{"formula": "orthorhombic VGdB4", "sg": "Pbam", "xc": "r²SCAN", "PDOS(EF) of gadolinium 5d orbitals per eV per atom of Gd": 0.19, "PDOS(EF) of gadolinium 4f orbitals per eV per atom of Gd": 0.036, "PDOS(EF) of vanadium 3d orbitals per eV per atom of V": 0.71, "PDOS(EF) of boron 2p orbitals per eV per atom of B": 0.062}
{"formula": "orthorhombic Zn4NiSc", "sg": "Pmma", "xc": "r²SCAN", "DOS at the Fermi level [per eV per atom]": 0.41}
{"formula": "hexagonal CuCeGe", "sg": "P63/mmc", "xc": "r²SCAN", "Ge 4s electron count per atom (filled states)": 1.4, "Ge 4s-band center vs. EF (occupied states) [eV]": -8.60, "Ge 4p electron count per atom (filled states)": 3.3, "Ge 4p-band center vs. EF (occupied states) [eV]": -2.24}
{"formula": "orthorhombic Ru2ScB3", "sg": "Cmcm", "xc": "r²SCAN", "DOS at the Fermi level [per eV per atom]": 0.25}
{"formula": "monoclinic Sr3Se2O6Cl2", "sg": "C2", "xc": "r2SCAN shifted to the HSE06 gap", "n at 589 nm along the indicatrix axis 11° from the crystallographic c axis": 1.71, "refractive index along the b axis at 589 nm": 1.80, "n(589 nm) at 17° from the a axis": 1.82}
{"formula": "trigonal Al2GaN3", "sg": "P3m1", "case": "at 4.5 GPa", "xc": "HSE06", "calculated Eg [eV]": 4.28, "expt.": "Al2GaN3 (alloy, P63mc): band gap = 4.87 eV (film, optical transmittance and reflectance)"}
{"formula": "monoclinic GaLa4TeS2", "sg": "P2/m", "xc": "r2SCAN+rVV10", "electronic density of states N(EF) with SO coupling [per eV per atom]": 0.53}
{"formula": "rhombohedral RuFeCa3Se8", "sg": "R3m", "xc": "AM05+U", "near-Fermi-level density of states (DOS, window half-width ≈ 0.4 eV) [states/eV per atom]": 0.519, "near-EF spin polarization [%]": 9.84, "maximum site-projected spin moment [μ_B]": 3.576}
{"formula": "tetragonal Al2Ir4CsGe2", "sg": "P4/mmm", "xc": "r²SCAN", "E_f [eV/atom]": -0.53}
{"formula": "orthorhombic Al3NiLa", "sg": "Pnma", "xc": "r²SCAN", "Al 3p electron count per atom (filled states)": 2.2, "Al 3p-band center vs. EF (occupied states) [eV]": -3.03}
{"formula": "orthorhombic Nb2TaK3O9", "sg": "Cmm2", "xc": "HSE06", "E_f [eV/atom]": -2.64}
{"formula": "trigonal VLiCs2I6", "sg": "P-3m1", "case": "uniaxial [0001] strain of +3%", "xc": "LAK", "near-Fermi-level density of states (DOS, window half-width ≈ 0.2 eV) [states/eV per atom]": 0.713, "near-EF spin polarization [%]": 99.73, "maximum site-projected spin moment [μ_B]": 2.067}